First-principles data

Zr3Pt2CuInSn2 (Imm2), (011) surface / r²SCAN (remark: may be polar) / E_surf: 1.96 J/m2
3R-MoS2 (R3m) / r2SCAN+rVV10 / average Mo vibrational frequency ω_av: 246 1/cm / average S vibrational frequency ω_av: 321 1/cm
Fe5NiPt6 (Immm) / r²SCAN (remark: not the ground state) / magnetization M: 1.62 μB/atom
BiSe2 (C2/m) / r2SCAN and r2SCAN+rVV10 / clamped-ion dielectric permittivity ε(∞): 15.8 / ε_ion: 37.9 / refractive index: 3.97 / birefringence magnitude: 0.557 / below-gap reflectance: 0.358 / electronic polarizability volume: 17.0 Å³ per formula unit
NiPt5Cu4Ga2 (C2/m), at 8 GPa / GGA-PBEsol (remark: without LO-TO splitting) / highest Γ-point phonon frequency: 263 1/cm
Ba4LiNb3O12 (Im-3m) / GGA-PBEsol / n(193 nm): 2.059 / extinction coefficient at 193 nm: 0.528 / direction-averaged n(0): 2.300 / optical birefringence (extraordinary minus ordinary): 0.000
IrMn4Nb (F-43m) / r²SCAN / C_abs/V of a small sphere in water (400–700 nm): 10 μm²/μm³ / C_abs/V of a small sphere in water (700–1350 nm): 2.8 μm²/μm³
B6LaMn2 (Immm) / r²SCAN / unsigned quadrupole coupling constant (QCC) of Mn: 17.9 MHz / highest ν_NQR(Mn): 4.98 MHz
Cu2O6RhSe (C2/c) / r²SCAN (remark: metallic, and in good metals electrons carry most of the heat) / Pugh ratio (K/G): 3.81 / speed of sound (longitudinal): 5.59 km/s / transverse elastic wave velocity v_t: 2.47 km/s / mean sound speed: 2.78 km/s / T_D: 372 K / lower limit of lattice thermal conductivity: 1.2 W/m·K
cubic perovskite CaF3Rb / r²SCAN / volume per atom: 17.6 A^3/atom; vs observed: volume 17.56 Å³/atom (diffraction)
a-Fe-Ti-Zr (19 at.% Ti and 14 at.% Zr, balance Fe) / r²SCAN (remark: a learned potential made the glass) / density: 6.895 g/cc / average coordination number: 12.54 / bond length averaged over all bonds: 2.735 Å / per-atom formation energy: 0.020 eV/atom
AsIn5Sb4 (R3m), (0001) in-plane biaxial strain of +1.5% / GGA-PBEsol / volume per atom: 34.0 A^3/atom